Simulation summary

Hf3Pd4Bi2Sb2 in I-42m by r2SCAN meta-GGA → Hf c-axis RMS displacement at 298 K 0.073 Å, 298 K rms displacement ⟨u_⊥c²⟩^(1/2) of hafnium atoms 0.072 Å, Pd c-axis RMS displacement at 298 K 0.079 Å, 298 K rms displacement ⟨u_⊥c²⟩^(1/2) of palladium atoms 0.079 Å, Bi c-axis RMS displacement at 298 K 0.071 Å, 298 K rms displacement ⟨u_⊥c²⟩^(1/2) of bismuth atoms 0.086 Å
LaScAu<sub>4</sub>In<sub>2</sub> in R-3m, #166 by r2SCAN meta-GGA → electronic density of states near the Fermi level (within about 0.4 eV) 0.432 states/eV per atom
Sr<sub>2</sub>Nb<sub>2</sub>O<sub>5</sub> in Cmcm, #63 by r2SCAN meta-GGA → formation energy -2.86 eV atom⁻¹
MgSc<sub>2</sub>O in R-3m, #166 by HSE06 hybrid DFT → θ<sub>D</sub>^el 498.0 K
NaScVCl<sub>6</sub> in P-31c, #163 by HSE06 hybrid DFT → calculated minimum vertical gap between the valence and conduction bands 3.40 eV
GdCoC in P4<sub>2</sub>/mmc, #131, (100) slab, outermost layer Co<sub>2</sub>C, subsurface Gd<sub>2</sub>C and, on the other side, outermost layer Gd<sub>2</sub>C, subsurface Co<sub>2</sub>C by r2SCAN meta-GGA → average surface energy of the two slab faces 1.99 J m-2, directionally averaged mean tensile surface stress f 1.2 N/m
ZrSnSe<sub>2</sub>S<sub>2</sub> in P-4, #81 by DFT (PBEsol) → effective mass of electrons 0.66 m_0
MoPtNi2 in I4/mmm by HSE12s → calculated band gap E<sub>g</sub> 0.00 eV
PbN2Cl2 in C2/m by r²SCAN+rVV10 → ΔE<sub>hull</sub> 66 meV atom⁻¹, E<sub>coh</sub> per atom 3.89 eV atom⁻¹, volumetric mass density 3.62 g/cm3, formation energy with SOC -0.767 eV atom⁻¹
MgLaAgP<sub>2</sub> in P3m1, #156 by DFT-LDA → K<sub>0</sub> 86 GPa
Ca<sub>7</sub>Mg<sub>6</sub>Si<sub>14</sub> in P6/mmm, #191 by r2SCAN meta-GGA → ε<sub>2</sub>^inter(0.5 eV) 4.6, ε<sub>2</sub>^inter(0.75 eV) 7.6, ε<sub>2</sub>^inter(1 eV) 10, ε<sub>2</sub>^inter(1.25 eV) 8.3, ε<sub>2</sub>^inter(1.5 eV) 12, ε<sub>2</sub>^inter(2 eV) 13
Cd<sub>4</sub>Se<sub>3</sub>S in I-42m, #121, (102) slab by r²SCAN+rVV10 → E<sub>surf</sub> 0.50 J m-2
Zr<sub>2</sub>CuTe<sub>4</sub> in Fd-3m, #227, Zr<sub>Cu</sub><sup>×</sup> defect, 28-atom supercell by r2SCAN meta-GGA → average outward displacement of the defect's nearest neighbors 0.200 Å, maximum displacement of a host atom from its unrelaxed position 0.374 Å
La2MgCoBi in P4/mmm by r²SCAN+rVV10 (remark: metallic, and in good metals electrons carry most of the heat) → B/G 1.62, longitudinal elastic wave velocity (v<sub>l</sub>) 3.83 km s⁻¹, speed of sound (transverse waves) 2.23 km s⁻¹, Debye-averaged speed of sound 2.47 km s⁻¹, Debye temperature (Θ<sub>D</sub>) 247 K, minimum lattice thermal conductivity 0.52 W/(m K)
ZrW<sub>3</sub>Fe<sub>8</sub> in P3m1, #156 by r2SCAN meta-GGA → magnetic moment per atom 1.65 μB/atom
La<sub>3</sub>BO<sub>3</sub>N<sub>2</sub> in Pnma, #62, V<sub>La</sub> defect, crystallographic site 4c, frac. coords. [0.13, 0.25, 0.73] by r²SCAN with HSE06 band edges → number of unpaired electrons in the +3 charge state 0.00, number of unpaired electrons in the -2 charge state 1, number of unpaired electrons in the -3 charge state 0.00
TiNiZnIn in F-43m, #216 by r2SCAN meta-GGA → K<sub>0</sub> 134 GPa
CsUO<sub>3</sub>F in P2<sub>1</sub>/m, #11, calculated at 300 K by r2SCAN meta-GGA → intragrain lattice thermal conductivity along a for a grain size of 100 nm 0.91 W/(m K), intragranular κ<sub>lat</sub> along the b axis (grain size 100 nm) 2.5 W/(m K), grain-interior phonon thermal conductivity parallel to c at 100 nm grain size 0.70 W/(m K)
Y3RuO6 in R-3 by r2SCAN meta-GGA → Y c-axis RMS displacement at 298 K 0.066 Å, 298 K rms displacement ⟨u_⊥c²⟩^(1/2) of yttrium atoms 0.061 Å, Ru c-axis RMS displacement at 298 K 0.057 Å, 298 K rms displacement ⟨u_⊥c²⟩^(1/2) of ruthenium atoms 0.050 Å, O c-axis RMS displacement at 298 K 0.079 Å, 298 K rms displacement ⟨u_⊥c²⟩^(1/2) of oxygen atoms 0.074 Å
manganese gallium selenide in I-42m, #121 by r2SCAN meta-GGA → first-order pressure coefficient of the electronic gap 44.4 meV/GPa, calculated bandgap volume deformation potential α<sub>V</sub> -1.80 eV, calculated slope of the minimum direct gap vs. ln(V/V<sub>0</sub>) -1.60 eV, logarithmic volume derivative of the magnetic moment 0.06, B 40.7 GPa; vs lab value: MnGa2Se4 (low-pressure tetragonal phase, I-4): bulk modulus = 44 GPa (high-pressure X-ray diffraction)
MgHfNi<sub>2</sub>Bi<sub>2</sub> in I-42d, #122 by r2SCAN meta-GGA → single-crystal elastic constant C11 183 GPa, single-crystal elastic constant C12 59.1 GPa, single-crystal elastic constant C13 56.3 GPa, single-crystal elastic constant C33 181 GPa, single-crystal elastic constant C44 56.1 GPa, single-crystal elastic constant C66 52.2 GPa
RuIr<sub>2</sub>Co in I-4m2, #119, V<sub>Co</sub><sup>×</sup> defect, 32-atom supercell by HSE06 hybrid DFT → electronic density of states near the Fermi level (within about 0.4 eV) 0.824 states/eV per atom
Y<sub>5</sub>PAs<sub>4</sub> in Immm, #71, (001)-plane biaxial strain: +1.6% by r2SCAN meta-GGA → cell parameter a 4.163 Å, lattice parameter b 5.890 Å, cell length c 20.31 Å, volumetric mass density 5.170 g/cm3, mean NN distance 2.899 Å, shortest P–X distance (X in the first shell) 2.872 Å
BaZn5 in P6/mmm, spin-orbit: if heavy by r²SCAN with the coupling to phonons → r2SCAN electronic specific heat coefficient γ, including any spin-orbit correction 9.83 mJ/(mol K²)